According to Boltzmann equation in the hybrid HSE06, the yttrium scandium nickel antimonide YScNi2Sb2 (P-4m2, No. 115) (temperature: 300) has a directionally averaged HSE06 κL at 300 K of 8.7 W/(m·K), a κL along the lowest-κ direction at 300 K (HSE06, BTE) of 7.71 W/(m·K), a max-to-min anisotropy ratio of the phonon thermal conductivity at 300 K from HSE06 BTE calculations of 1.20, a HSE06-BTE average phonon linewidth normalized by frequency at 300 K of 0.57 % and a κC/(κP + κC) at 300 K (phonon BTE, HSE06) of 0.99 %.
According to r2SCAN, a configurationally random alloy of Ti0.75Zr0.25B2 (P6/mmm, No. 191) has an avg. NN spacing (Ti–B) of 2.42 Å and an avg. NN spacing (Zr–B) of 2.45 Å.
When ZnTe (sphalerite, F-43m) is measured, the band gap is 2.2 eV. At the LDA level, zinc telluride (P-3m1, No. 164) shows a calculated band gap of 0.84 eV.
At the r2SCAN+rVV10 level, amorphous Si92N8 (2.439 g/cm3) (remark: a learned potential made the glass) shows an isotropic pressure of 1.8 GPa.
According to r2SCAN shifted to the HSE06 gap, AsBrO8Pr4 (P42/m, No. 84) has an ordinary refractive index at 589 nm of 1.98 and a real part of the refractive index for E ∥ c at 589 nm of 1.94.
At the r2SCAN level, the Hf-Ni-Sn compound Hf5NiSn3 (P63/mcm, No. 193) shows a Fermi-level density of states of 0.79 per eV per atom.
At the r2SCAN+rVV10 with HSE06 band edges level, interstitial H in Sr3Al2As4 (C2/c) (in the growth that favours it most) shows an energy of defect formation with the Fermi level at the gap centre of 0.77 eV.
According to r2SCAN, the chromium boride Cr3B4 (Immm, No. 71) has an imaginary relative permittivity (2nk) at 633 nm of 24.
Experiment gives ReB2 (P63/mmc) a shear modulus of 276 GPa (polycrystal, 300 K, resonant ultrasound spectroscopy), a Young's modulus of 661 GPa (hexagonal ReB2 type, 295 K, resonant ultrasound spectroscopy), a Poisson's ratio of 0.163 (polycrystal, 300 K, resonant ultrasound spectroscopy), a C11 of 674 GPa (hexagonal ReB2 type, 295 K, resonant ultrasound spectroscopy), a C12 of 192 GPa (hexagonal ReB2 type, 295 K, resonant ultrasound spectroscopy) and a C13 of 185 GPa (295 K, resonant ultrasound spectroscopy). At the rVV10 level, hexagonal rhenium diboride shows a polycrystalline shear modulus G of 269 GPa, a polycrystalline Young's modulus E of 634 GPa, an orientation-averaged Poisson's ratio of 0.179, a C11 of 629 GPa, a C12 of 146 GPa and a C13 of 117 GPa.
According to r2SCAN, ZnGaAlF6 (P312) has a compression modulus of 45 GPa.
At the LC-ωPBE level, Sc2O2Se (P-3m1) (-2% uniaxial strain along [0001]) shows a calculated direct gap Eg,dir of 7.725 eV, an energy relative to the unstrained structure of 3.933 meV atom⁻¹ and a σ (uniaxial, tension positive) of -4.307 GPa.
At the HSE06 level, the niobium telluride NbTe5 (Cmcm, No. 63) shows a maximum magnitude of the atomic-sphere moment μ(Nb) of 0.58 Bohr magnetons.